First-principles data

We ran r2SCAN meta-GGA on H$_{5}$RhTh in #4 and found that its density is 8.45 g/cm³ and its cohesive energy is 3.74 eV/atom. When w-boron nitride is calculated with rSCAN, the mean electron mass is 0.41 m_e. When NaInTa2S4 in R-3m is calculated with r²SCAN+rVV10, the density is 6.81 g/cm³, the energy above competing phases is 14 meV/atom, the cohesive energy is 5.30 eV/atom and the states at Fermi level is 0.22 per eV per atom. We ran GLLB-SC on rhombohedral germanium telluride (+1% biaxial strain in the (0001) plane) and found that its mean electron mass is 0.28 m_e. When the A-type yttria(11$\bar{2}$0) surface in #164 (5.5 Å film) is calculated with MACE-MPA-0 (machine-learned potential), the surface energy is 1.47 J/m2. When Y2O3 (cubic, Ia-3) is measured, the mean surface energy is 1.66 J/m² (surface enthalpy). When VO (vanadium monoxide) in #187 is calculated with r²SCAN+U, the theoretical least direct gap is 2.30 eV. When LiFe2NbO6 in R3 is calculated with a switching path (energies and Berry phases in r²SCAN+U), the ideal switching field is 85.1 MV/cm. We ran r2SCAN meta-GGA on BiLiO$_{2}$ in #72 and found that its mean electron mass is 0.35 m_e. When LiPb in #166 is calculated with r²SCAN+rVV10, the energy of formation is -0.31 eV/atom. When LiPb (β-brass type, Pm-3m) is measured, the formation enthalpy is -61.2 kJ/mol (298 K). We ran r2SCAN meta-GGA on Ag$_{4}$O$_{9}$Y$_{4}$ in #160 and found that its density is 5.91 g/cm³, its energy above competing phases is 50 meV/atom and its cohesive energy is 5.45 eV/atom. We ran r2SCAN meta-GGA on HoIn$_{5}$Tl$_{2}$ in #123 (remark: 4f moments left out) and found that its net moment is 0.00 μB/atom. When SSeZn$_{2}$ in #156 (at 1 GPa) is calculated with PET-OMat-S+D3(BJ) (machine-learned potential) (remark: without LO-TO splitting), the top optical phonon is 338 cm-1. We ran r2SCAN meta-GGA on LiNOSi in #45 and found that its density is 2.74 g/cm³, its energy above competing phases is 20 meV/atom and its cohesive energy is 5.49 eV/atom. When IrOsYb$_{2}$ in #225 is calculated with r²SCAN+rVV10, the largest atomic moment is 0.70 μB, the magnetisation is 0.26 T, the size of the spin polarisation at Fermi level is 66 % and the lead of parallel spins over the best other order is 1 meV per magnetic atom. When MgMn$_{2}$MoO$_{6}$ in #146 is calculated with r2SCAN meta-GGA, the energy of formation is -2.23 eV/atom. We ran r2SCAN meta-GGA on Al$_{3}$O$_{7}$V in #160 and found that its density is 3.37 g/cm³, its energy above competing phases is 57 meV/atom and its cohesive energy is 6.22 eV/atom. We ran r²SCAN+rVV10 on BIr$_{3}$Sr in #221 and found that its net moment is 0.00 μB/atom. We ran DFT-LDA on NbW2 in I4/mmm and found that its density of states within about 0.2 eV of the Fermi level is 0.389 states/eV per atom and its mean Fermi velocity is 8.535 10⁵ m/s. When C$_{2}$VZr in #187 is calculated with GGA-PBE, the density of states within about 0.2 eV of the Fermi level is 0.353 states/eV per atom and the mean Fermi velocity is 4.096 10⁵ m/s. We ran SevenNet-0 (machine-learned potential) on Ag$_{2}$As$_{3}$CsIn$_{2}$ in #115 (+0.75% biaxial strain in the (001) plane) and found that its lowest optical phonon at the zone centre (negative if imaginary) is 11.43 cm⁻¹. When Co$_{3}$Fe$_{2}$Y in #191 is calculated with r2SCAN meta-GGA, the energy of formation is -0.15 eV/atom. When CTaV in #156 is calculated with GGA-PBEsol, the density of states within about 0.2 eV of the Fermi level is 0.390 states/eV per atom, the mean Fermi velocity is 2.602 10⁵ m/s, the shear modulus (Hill average) is 127.5 GPa, the Young's modulus (Hill average) is 326.9 GPa, the elastic constant C11 is 472.3 GPa and the elastic constant C12 is 149.2 GPa. When monoclinic MgSiTe3 in C2/m, #12 is calculated with r²SCAN+rVV10, the density is 4.51 g/cm³, the energy above competing phases is 60 meV/atom and the cohesive energy is 3.23 eV/atom. When CsCl-type BeRh is calculated with r2SCAN meta-GGA, the energy of formation is -0.63 eV/atom. We ran GGA-PBEsol on Ga$_{2}$Ir$_{3}$La in #191 and found that its phonon-limited resistivity at 300 K along the best direction is 14.16 μΩ cm, its ratio of the highest to the lowest resistivity by direction is 8.41, its phonon-limited resistivity at 77 K by Ziman's formula is 7.75 μΩ cm, its rise of the phonon-limited resistivity with temperature at 300 K is 0.34 % per K, its Drude lifetime of the electrons at 300 K is 4.7 fs and its plasma energy in PBEsol is 5.48 eV. We ran r2SCAN meta-GGA on rock-salt zirconium nitride in #225 and found that its volume is 12.1 Å³/atom. Experimentally, it has a volume of 11.99 Å³/atom (diffraction). When Hf$_{6}$N in #148 is calculated with PET-OMAD, quasi-harmonic to first order (on a structure that the potential relaxed and DFT didn't), the mean linear thermal expansion at 300 K by a learned potential is 6.8 10⁻⁶/K, the mean linear thermal expansion from 300 to 1000 K by a learned potential is 7.2 10⁻⁶/K, the mean Grüneisen parameter at 300 K by a learned potential is 1.19, the thermal expansion along a at 300 K by a learned potential is 5.6 10⁻⁶/K, the thermal expansion along b at 300 K by a learned potential is 5.6 10⁻⁶/K and the thermal expansion along c at 300 K by a learned potential is 9.2 10⁻⁶/K. We ran PET-MAD-S 1.6 (machine-learned potential) on In2AlP2Sb in I-4m2 and found that its shear modulus (Hill average) is 28.71 GPa, its Young's modulus (Hill average) is 74.50 GPa, its elastic constant C11 is 104.7 GPa, its elastic constant C12 is 32.15 GPa, its elastic constant C13 is 47.56 GPa and its elastic constant C33 is 87.85 GPa. When MoNO$_{2}$Sr in #51 is calculated with r2SCAN meta-GGA, the least plasma energy over polarisations is 3.00 eV, the share of sunlight that a flat surface absorbs is 54 %, the plasmonic quality −ε1/ε2 at 633 nm is 0.00 and the reflectance at 633 nm is 46 %. We ran PBE0@PBE on As$_{2}$Ga$_{4}$P$_{3}$Sb in #8 (+2% biaxial strain in the (001) plane) and found that its theoretical smallest direct gap is 1.333 eV. We ran r2SCAN meta-GGA on LiNaO$_{2}$ in #194 and found that its density is 2.54 g/cm³ and its energy above competing phases is -30 meV/atom. When CuAlO$_{2}$ (cuprous aluminate) in #131 is calculated with r2SCAN meta-GGA, the density is 4.08 g/cm³, the energy above competing phases is 158 meV/atom and the cohesive energy is 5.42 eV/atom. Experiment gives CuAlO2 (delafossite, R-3m) a density of 5.06 g/cm³.